When Na3In2Au (Fd-3m, Z = 16, 293 K, diffraction) is measured, the cell volume is 2479 Å³, or 25.82 Å³ per atom.
When AmO2 (fluorite, Fm-3m, 12 atoms per cell, 298 K) is measured, the cell volume is 155.7 Å³, or 12.98 Å³ per atom.
When ZrFe2 (C15, Fd-3m, 24 atoms per cell) is measured, the cell volume is 350.4 Å³, or 14.60 Å³ per atom.
Researchers measured SrLa2Fe2O7 (alloy, I4/mmm, 24 atoms per cell) and found that its cell volume is 313.3 Å³, or 13.05 Å³ per atom.
When GaV3 (A15, Pm-3n, 8 atoms per cell) is measured, the cell volume is 111.7 Å³, or 13.96 Å³ per atom.
Researchers measured CuAgS (Pmc21, Z = 4, 13 K, diffraction) and found that its cell volume is 210.9 Å³, or 17.58 Å³ per atom.
When AlY3C (cubic antiperovskite, Pm-3m, 5 atoms per cell) is measured, the cell volume is 116.1 Å³, or 23.21 Å³ per atom.
When Ga4Ge(PbS3)4 (P-421c, Z = 2) is measured, the cell volume is 984.2 Å³, or 23.43 Å³ per atom.
When TbGe2Ru2 (I4/mmm, Z = 2, diffraction) is measured, the cell volume is 176 Å³, or 17.60 Å³ per atom.
Researchers measured CuH4C3N2Cl3 (P-1, Z = 2, 293 K, diffraction) and found that its cell volume is 342.2 Å³, or 13.16 Å³ per atom.
Researchers measured FeSe (P4/nmm, 4 atoms per cell, diffraction) and found that its cell volume is 78.22 Å³, or 19.55 Å³ per atom.
When ZrH14C2SO5F4 (P-1, 54 atoms per cell, 293 K, diffraction) is measured, the cell volume is 536.2 Å³, or 9.93 Å³ per atom.